Computed values

When Ti3W3Al2 (R32) is calculated with EAM (force field), the shear modulus (Hill average) is 62.28 GPa, the Young's modulus (Hill average) is 167.5 GPa, the elastic constant C11 is 245.5 GPa, the elastic constant C12 is 121.6 GPa, the elastic constant C13 is 156.6 GPa and the elastic constant C33 is 266.5 GPa. We ran PBEsol on trigonal Pb2MgS2Se (P-3m1) and found that its shear modulus (Hill average) is 30.82 GPa, its Young's modulus (Hill average) is 79.42 GPa, its elastic constant C11 is 94.29 GPa, its elastic constant C12 is 41.77 GPa and its elastic constant C13 is 48.08 GPa. When PtNiGeSi (Pm) is calculated with MACE-MPA-0 (machine-learned potential), the shear modulus (Hill average) is 61.41 GPa and the Young's modulus (Hill average) is 162.4 GPa. We ran PET-OMat-S (machine-learned potential) on tetragonal FePd6Ag (P4/mmm) and found that its shear modulus (Hill average) is 49.53 GPa, its Young's modulus (Hill average) is 133.3 GPa, its elastic constant C11 is 177.6 GPa, its elastic constant C12 is 129.2 GPa, its elastic constant C13 is 126.1 GPa and its elastic constant C33 is 182.7 GPa. We ran LDA on rhombohedral GaBP2 (R3m) (on the lattice of AlBP2) and found that its shear modulus (Hill average) is 82.27 GPa, its Young's modulus (Hill average) is 197.9 GPa, its elastic constant C11 is 216.2 GPa, its elastic constant C12 is 51.12 GPa and its elastic constant C13 is 47.21 GPa. When tetragonal HfSiO4 (I41/amd) (at 6 GPa) is calculated with PBEsol, the shear modulus (Hill average) is 113.3 GPa, the Young's modulus (Hill average) is 296.6 GPa, the elastic constant C11 is 484.8 GPa, the elastic constant C12 is 89.47 GPa and the elastic constant C13 is 169.2 GPa. Experimentally, HfSiO4 (I41/amd) at ambient pressure has a Young's modulus of 297 GPa (powder, nanoindentation). When antifluorite Rb2S (Fm-3m) is calculated with PBEsol, the shear modulus (Hill average) is 8.07 GPa, the Young's modulus (Hill average) is 21.11 GPa, the elastic constant C11 is 31.96 GPa, the elastic constant C12 is 11.53 GPa and the elastic constant C44 is 6.89 GPa. When trigonal GaBPSb (P3m1) (+3% biaxial strain in the (0001) plane) is calculated with PBEsol, the shear modulus (Hill average) is 60.60 GPa, the Young's modulus (Hill average) is 142.0 GPa, the elastic constant C11 is 157.4 GPa, the elastic constant C12 is 28.08 GPa and the elastic constant C13 is 16.65 GPa. When carobbiite (KF) is calculated with LDA, the shear modulus (Hill average) is 21.22 GPa, the Young's modulus (Hill average) is 54.90 GPa, the elastic constant C11 is 97.62 GPa, the elastic constant C12 is 17.63 GPa and the elastic constant C44 is 13.49 GPa. When it is measured, the shear modulus is 16 GPa, the Young's modulus is 41 GPa, the C11 is 64.9 GPa (single crystal, 300 K), the C12 is 14.6 GPa (NaCl structure, single crystal, 298 K, adiabatic, ultrasonic) and the C44 is 12.5 GPa (rocksalt). We ran PET-MAD-S 1.6 (machine-learned potential) on anti-NiAs-type NbN and found that its shear modulus (Hill average) is 180.2 GPa, its Young's modulus (Hill average) is 431.9 GPa, its elastic constant C11 is 480.4 GPa, its elastic constant C12 is 168.6 GPa, its elastic constant C13 is 64.70 GPa and its elastic constant C33 is 589.6 GPa. Measurements on NbN (hexagonal epsilon-NbN, P63/mmc) find a shear modulus of 200.5 GPa (ceramic, 300 K, ultrasonic interferometry). Measurements on NbN (ε, hexagonal, P63/mmc) find a Young's modulus of 480 GPa. We ran PBEsol on α-BeSO4 (+1% biaxial strain in the (001) plane) and found that its shear modulus (Hill average) is 32.41 GPa, its Young's modulus (Hill average) is 72.01 GPa, its elastic constant C11 is 80.21 GPa, its elastic constant C12 is -22.51 GPa and its elastic constant C13 is 23.94 GPa. We ran MACE-MPA-0 (machine-learned potential) on trigonal TaNbC (P3m1) and found that its shear modulus (Hill average) is 105.0 GPa, its Young's modulus (Hill average) is 277.4 GPa, its elastic constant C11 is 438.6 GPa, its elastic constant C12 is 166.0 GPa, its elastic constant C13 is 166.8 GPa and its elastic constant C33 is 458.4 GPa.